Simulation summary

* MgZn4O5 (Imm2), neutral Zn vacancy (site 2 of 2), 30-atom cell: DFT (PBEsol) (remark: doubtful: the moment doesn't fit the electron count, so bands are partly filled on this k-mesh) calculated largest Eg near the Fermi energy 1.209 eV, calculated HOMO-LUMO energy gap ΔEHL 0.000 eV [experiment: Mg0.2Zn0.8O (wurtzite, P63mc): band gap 3.58 eV (film, 300 K, UV-Vis transmittance and reflectance)]
* sodium magnesium aluminum fluoride (NaMgAlF6) (P-31c): r2SCAN meta-GGA ρ 2.95 g/cm^3, formation energy with respect to competing phases 8 meV per atom, atomisation energy per atom 4.98 eV/atom
* Li-Ca-Ag compound LiCa2Ag (Fm-3m): r2SCAN meta-GGA atomic volume 27.2 Å³ per atom
* Mo2SiP (P-6m2): DFT (PBEsol) atomic volume 14.3 Å³ per atom
* neptunium selenide (NpSe3) (P2_1/m): r²SCAN+rVV10 ρ 7.26 g/cm^3, formation energy with respect to competing phases -9 meV per atom, atomisation energy per atom 4.49 eV/atom, DOS(EF) 0.10 per eV per atom
* TiPN3 (Amm2): r2SCAN meta-GGA electronic dielectric constant 6.73, frequency of the lowest-lying optic mode at the zone centre 78 1/cm, highest optical phonon frequency for q → 0 including the nonanalytic term 1174 1/cm
* beryllium uranium oxide (Be2UO5) (R-3m): r²SCAN+rVV10 shear modulus of elasticity 76 GPa, Young modulus 176 GPa
* Mn2SbN3 (Amm2): DFT (PBE) maximum on-site magnetic moment 3.08 μ_B, magnetization 0.35 T, abs(P(EF)) 0.0 %, min(E_non-FM) − EFM 19 meV per magnetic atom
* Ga2AlP2N (I-4m2): DFT (PBEsol) (remark: doubtful) direction-averaged optical dielectric constant 10.59, mean long-wavelength refractive index 3.255
* YSc4CO4 (I4/m): r2SCAN meta-GGA total magnetic moment per atom 0.00 μ_B/atom
* Lu-Y-Au compound LuYAu2 (Fm-3m): anisotropic Eliashberg theory in r²SCAN anisotropic Migdal–Eliashberg critical temperature Tc calculated with r²SCAN 0.9 K
* chromium vanadium oxide (CrV2O5) (Cmc2_1): r²SCAN+U total magnetic moment per atom 0.75 μ_B/atom
* Cs-Mg-Au-Bi compound CsMg2AuBi2 (I4/mmm): r²SCAN+rVV10 ΔHf -0.39 eV/atom
* BN (Fmm2), two-dimensional (2D) nanosheet, 5 layers: LAK (remark: doubtful: it includes the strain energy of another functional's geometry) energy of cleavage 0.14 J/m²
* NbTa2VC4 (P4/mmm): MACE-MPA-0 (machine-learned potential) incompressibility 343 GPa
* NbSe2I2 (P-1): r²SCAN+rVV10 electron density-of-states effective mass 2.17 m_e, smallest principal value of the conduction-band effective mass tensor 0.61 m_e, heaviest principal electron mass 5.77 m_e, energy separation to the next conduction band at the CBM 0.74 eV, m*_DOS,h 3.05 m_e, minimum eigenvalue of the hole effective-mass tensor 1.10 m_e
* rubidium gold bromide (RbAuBr3) (C2/m): r²SCAN+rVV10 with independent particles and HSE06's gap, where absorption reaches 1 per μm (remark: by direct transitions alone, 0.09 eV above the indirect gap) optical absorption edge taken at α = 1 μm⁻¹ 0.85 eV
* silver manganese oxide (Ag3MnO4) (P-43n): r²SCAN+U total magnetic moment per atom 0.00 μ_B/atom
* Zr2TaSbN4 (P-6m2): DFT (PBEsol) ρ 9.003 g/cm^3, mean distance to the closest neighbouring atom 2.237 Å, lattice parameter a 3.110 Å, cell parameter along the c axis 11.92 Å, average nearest-neighbor distance at the 6-coordinate Sb site 2.695 Å
* LiY2Ti2O5S2 (Immm): r2SCAN meta-GGA ρ 4.21 g/cm^3, formation energy with respect to competing phases 46 meV per atom, atomisation energy per atom 6.29 eV/atom, DOS(EF) 0.15 per eV per atom
* BeO (P42/mnm): DFT (PBEsol) atomic volume 7.2 Å³ per atom [experiment: volume 6.97 Å³/atom (diffraction)]
* Y2WO6 (P212121): HSE06 hybrid DFT calculated minimum direct band gap 5.02 eV
* BaPbPI (Pmm2), at 1.5 GPa: HSE06 hybrid DFT calculated lowest direct band-gap energy E_dir 1.214 eV
* LiMgZrF6 (P312): r2SCAN meta-GGA atomic volume 11.5 Å³ per atom